First-principles data

ZnMn3Te4 [R3m, #160]
functional: DFT-r2SCAN
remark: not the ground state
volume: 31.4 Å³ per atom

LaIr3B2 [P6/mmm, #191]
functional: DFT-r2SCAN
bulk modulus: 247 GPa

T2-MgAl2C2 [P-3m1, #164], absolute temperature 300 K
functional: DFT-r2SCAN
cubic forces at classical thermal displacements percent of harmonic: 13
four phonon percent of heat carrying phonons scattering: 8
tunnelling percent of conductivity: 2

ScMgGe [Pnma, #62]
functional: DFT-r2SCAN
mean spins with what they induce (Sc): 0.43 μB

Sr2Ti6O11N2 [Cm], holes
functional: r2SCAN+SOC
remark: The holes are so heavy that they may hop rather than move in bands, which the calculation assumes
Seebeck coefficient at 900 K (doping 1e+18 per cm³): 809 μV/K
Seebeck coefficient at 900 K (doping 1e+19 per cm³): 611 μV/K
Seebeck coefficient at 900 K (doping 1e+20 per cm³): 413 μV/K
Seebeck coefficient at 900 K (doping 1e+21 per cm³): 219 μV/K

Rb2AuBr5 [I4mm, #107]
functional: r2SCAN+rVV10
field gradient Vzz (Rb): -0.75 ×10²¹ V/m²
field gradient's asymmetry (Rb): 1
quadrupole coupling size (Rb): 2.43 MHz
highest NQR line (Rb): 1.40 MHz

lanthanum stannate pyrochlore, ε_[110] = -3%, uniaxial
functional: HSEsol
theoretical smallest direct gap: 4.431 eV
experiment: unstrained La2Sn2O7 (pyrochlore, Fd-3m): band gap = 4.5 eV

Ag4Al5 [Cm, #8]
functional: DFT-r2SCAN
states at the Fermi level: 0.30 per eV per atom

TaRhNiZn [I-4m2, #119]
functional: DFT-PBEsol
formation energy: -0.41 eV per atom

Y2Ir3Si5 [Ibam, #72], neutral vacancy on the silicon sublattice, 8g position, fractional coordinates 0, 0.23, 0.25, Si-rich chemical potential
functional: DFT-r2SCAN
unrelaxed formation energy: 2.38 eV
change of net moment: 0.0 μB

Mg(0001) [P6_3/mmc]/RuO2(100) [P4_2/mnm] interface, fit 3
functional: r2SCAN+rVV10
work of separation: 4.18 J/m²
shortest distance across: 1.90 Å
contact potential: -1.98 eV

MgSb2Se4 [C2/m, #12], negative charge carriers (e⁻)
functional: HSE06+SOC
Seebeck coefficient at 900 K (doping 1e+18 per cm³): -525 μV/K
Seebeck coefficient at 900 K (doping 1e+19 per cm³): -332 μV/K
Seebeck coefficient at 900 K (doping 1e+20 per cm³): -169 μV/K

BaSrZr2O6 [Imm2], -1% uniaxial strain along [100]
functional: PBE0@PBE
theoretical smallest direct gap: 6.146 eV

HfZr2As4 [I-42d, #122]
functional: DFT-r2SCAN
volume: 19.3 Å³ per atom

K3ScCr2Se6 [C2/m, #12]
functional: DFT-r2SCAN
formation energy: -1.36 eV per atom

TbZn(100) [Pm-3m]/SiO2(001) [P4_12_12] interface
functional: r2SCAN+rVV10
shortest distance across: 2.17 Å
interface dipole: -2.51 eV

L21 Co2TiGe
functional: DFT-r2SCAN
largest atomic moment: 1.20 μB
magnetisation: 0.48 T
size of the spin polarisation at Fermi level: 100 %
lead of parallel spins over the best other order: 140 meV per magnetic atom
experiment: saturation moment per atom = 0.485 μB (L2_1 Heusler, 5 K, SQUID magnetometry)

CdSiAsP [I2_12_12_1, #24]
functional: r2SCAN+SOC
undoped Seebeck coefficient (a, 900 K): -287 μV/K
undoped Seebeck coefficient (b, 900 K): -332 μV/K
undoped Seebeck coefficient (c, 900 K): -222 μV/K

ZrPtSi2 [Cmcm]
functional: DFT-r2SCAN
elastic constant (C11): 225 GPa
elastic constant (C12): 111 GPa
elastic constant (C13): 122 GPa
elastic constant (C22): 311 GPa
elastic constant (C23): 141 GPa
elastic constant (C33): 253 GPa

Na3Sr2YbBiAs2 [Amm2]
functional: r2SCAN+rVV10
plasma frequency: 0.43 eV
rms Fermi velocity: 1.87 ×10⁵ m/s
resistivity times mean free path: 930 ×10⁻¹⁶ Ω m²
lowest plasma frequency: 0.31 eV
highest plasma frequency: 0.60 eV
resistivity times mean free path along best axis: 522 ×10⁻¹⁶ Ω m²

AgAsO4 [C2/c]
functional: DFT-r2SCAN
vibrational free energy (50 K): 73 meV/atom
vibrational free energy (100 K): 71 meV/atom
vibrational free energy (200 K): 60 meV/atom
vibrational free energy (298 K): 43 meV/atom
vibrational free energy (600 K): -45 meV/atom
vibrational free energy (1000 K): -216 meV/atom

IrIn3(100) surface [Pnma, #62], outermost layer In, subsurface Ir
functional: DFT-r2SCAN
tensile surface stress averaged over directions: 0.9 N/m

Ti2RhIr [Cmmm, #65]
functional: DFT-r2SCAN
states at the Fermi level per eV per atom of its element (Ti 3d): 1.46
states at the Fermi level per eV per atom of its element (Rh 4d): 0.56
states at the Fermi level per eV per atom of its element (Ir 5d): 0.30

As2Te2S [R-3m, #166]
functional: HSE06+SOC
undoped conductivity over relaxation time (a, 600 K): 0.0040 ×10¹⁸ per Ω m s
undoped conductivity over relaxation time (a, 900 K): 0.11 ×10¹⁸ per Ω m s
undoped conductivity over relaxation time (c, 600 K): 0.0012 ×10¹⁸ per Ω m s
undoped conductivity over relaxation time (c, 900 K): 0.034 ×10¹⁸ per Ω m s

Sc2Ni2In [P4/mbm, #127]
functional: DFT-r2SCAN
colour CIELAB (L*): 78
colour CIELAB (a*): 3
colour CIELAB (b*): 1
colour CIELAB (C*): 3

La4Zn3Si5 [P-6m2, #187], copper substitutional on zinc (site 1 of 2), 1 out of 9
functional: DFT-r2SCAN
density of states within about 0.4 eV of the Fermi level: 0.444 states/eV per atom

Be2Sn2AsP3 [C2, #5], p-type transport
functional: HSE06+SOC
Seebeck coefficient at 900 K (doping 1e+18 per cm³): 612 μV/K
Seebeck coefficient at 900 K (doping 1e+19 per cm³): 416 μV/K
Seebeck coefficient at 900 K (doping 1e+20 per cm³): 237 μV/K
Seebeck coefficient at 900 K (doping 1e+21 per cm³): 103 μV/K

CaPtZn2 [Cmcm, #63]
functional: DFT-r2SCAN
states at Fermi level with spin-orbit coupling: 0.46 per eV per atom
cohesive energy with spin-orbit coupling: 3.18 eV/atom

MnRh5S [P4/mmm, #123]
functional: DFT-r2SCAN
bulk modulus: 217 GPa

SrY2S4 [Pnma, #62]
functional: r2SCAN+rVV10
density: 3.84 g/cm³
energy above competing phases: -40 meV/atom
cohesive energy: 5.75 eV/atom
experiment: density = 3.82 g/cm³ (orthorhombic, X-ray density)

FeCoZn [I4mm, #107]
functional: r2SCAN+SOC
orbital moments (spins along c, Co): 0.062 μB
orbital moments (spins along a, Co): 0.064 μB

Mo0.5W0.5Te2 on PtSeTe
functional: r2SCAN+rVV10 with HSE06 band edges
remark: this method failed a lab check: barrier for holes
hole barrier from the lower sheet into the upper: 0.147 eV